DFT results

Formula; Symmetry; Case; Method; Remark; Result; experiment
NaO8PrSe2; P-1; -; HSE; 4f levels left out; calculated lowest direct bandgap 5.86 eV; -
intermetallic MgIrZn4; P6/mmm; -; r²SCAN; -; DOS(E_F) 0.22 per eV per atom; -
yttrium nickel copper carbide (Y2NiCuC); P4/mmm; -; MACE-MPA-0 (machine-learned potential); -; "isotropic shear modulus μ (Hill approximation) 43.02 GPa; Hill-averaged Young's modulus 111.8 GPa; elastic stiffness c11 155.0 GPa; elastic stiffness c12 45.35 GPa; elastic stiffness c13 47.94 GPa; elastic stiffness c33 266.8 GPa"; -
CCa3O5; Pnma; -; r²SCAN; -; "ρ_calc 3.51 g/cc; crystal binding energy relative to isolated atoms 5.83 eV per atom"; -
Ga8S5Te3; R3m; -; optB86b-vdW; -; net magnetic moment μ 0.00 μB per atom; -
copper mercury gallium sulfide (CuHg2GaS4); I-4; -; r²SCAN with HSE06 band edges; -; "p-type doping limit above the VBM 0.23 eV; depth of the n-type pinning level below E_C -0.11 eV"; -
GePtS2Se; C2/m; 600 K; r²SCAN+rVV10; -; "median mean free path of heat-carrying phonons 36 nm; median group velocity v_g of the heat carriers 2.6 km/s; median lifetime of heat-carrying phonons 13 ps"; -
Br2H12Sr7; P-6; electron carriers; HSE06 with spin–orbit coupling; -; "thermopower S with 1e+18 carriers/cm³ at 600 K -737 μV K⁻¹; thermopower S with 1e+19 carriers/cm³ at 600 K -539 μV K⁻¹; thermopower S with 1e+20 carriers/cm³ at 600 K -343 μV K⁻¹; thermopower S with 1e+21 carriers/cm³ at 600 K -165 μV K⁻¹"; -
intermetallic Er2CoAl3; P63/mmc; -; r²SCAN; -; net magnetisation without the 4f contribution 0.00 μB per formula unit; -
intermetallic TaW5Re; Fmm2; -; r²SCAN; -; formation energy 0.00 eV per atom; -
O2Si; Ama2; under 8 GPa; MACE-MPA-0 (machine-learned potential); -; atomic volume 12.8 A^3/atom; O2Si (P3121) at ambient pressure: volume 12.62 Å³/atom (diffraction)
tin sulfide (SnS); Cmc21; -; r²SCAN+rVV10; -; "conduction-band effective mass along b 0.12 m_e; conduction-band effective mass along c 0.64 m_e; m_e* along a 0.90 m_e"; SnS (Pnma): electron mass 0.45 m_e (density-of-states, approximate)